Computed values

Task: estimate the HSE06 result for Sr₂CaPbSe₄ (space group #10).
Answer: calculated minimum direct energy gap 2.97 eV, calculated band gap including spin-orbit coupling 2.51 eV and calculated direct gap Eg,dir with spin-orbit coupling included 2.57 eV

Q: What does HSE06 give for Cu₂MnGeSe₄ (space group #121)?
A: The calculated minimum direct energy gap is 1.16 eV.
Experimentally, Cu2MnGeSe4 (Pmn21) has a band gap of 1.48 eV.

Q: What does HSE06 give for K₂BaBe₂F₈ (space group #166)?
A: The calculated minimum direct energy gap is 9.80 eV and the calculated band gap including spin-orbit coupling is 9.72 eV.

Q: What does r²SCAN give for RbK₂Tb(PO₄)₂ (space group #164) (remark: 4f levels left out)?
A: The calculated minimum direct energy gap is 5.78 eV.

Q: What does HSE06 give for Na₂AgNiO₄ (space group #10)?
A: The calculated minimum direct energy gap is 1.92 eV.

Task: estimate the HSE06 result for Rb₃ICl₂ (space group #164).
Answer: calculated minimum direct energy gap 4.79 eV, calculated band gap including spin-orbit coupling 4.46 eV and calculated direct gap Eg,dir with spin-orbit coupling included 4.46 eV

Q: What does r2SCANh give for Cu₂HgSiTe₂Se₂ (space group #42)?
A: The calculated minimum direct energy gap is 0.83 eV, the mass density is 6.34 g/cm3 and the formation energy with respect to competing phases is 29 meV atom⁻¹.

Task: estimate the HSE06 result for Cs₂PaCl₆ (space group #164).
Answer: calculated minimum direct energy gap 3.39 eV

Q: What does HSE06 give for Cs2KCr2Cl7 (space group I4/mmm)?
A: The calculated minimum direct energy gap is 1.03 eV.

Q: What does r²SCAN give for NiTiO₃ (space group #161)?
A: The calculated minimum direct energy gap is 2.28 eV.

Task: estimate the r²SCAN result for KAgCrO₄ (space group #11).
Answer: calculated minimum direct energy gap 2.19 eV

Q: What does HSE06 give for Ba2B5O9Cl (space group Pnn2)?
A: The calculated minimum direct energy gap is 6.99 eV and the calculated band gap including spin-orbit coupling is 6.97 eV.
Experimentally, Ba2B5O9Cl (Pnn2) has an optical gap of 6.56 eV (powder, 300 K, UV-vis-NIR diffuse reflectance).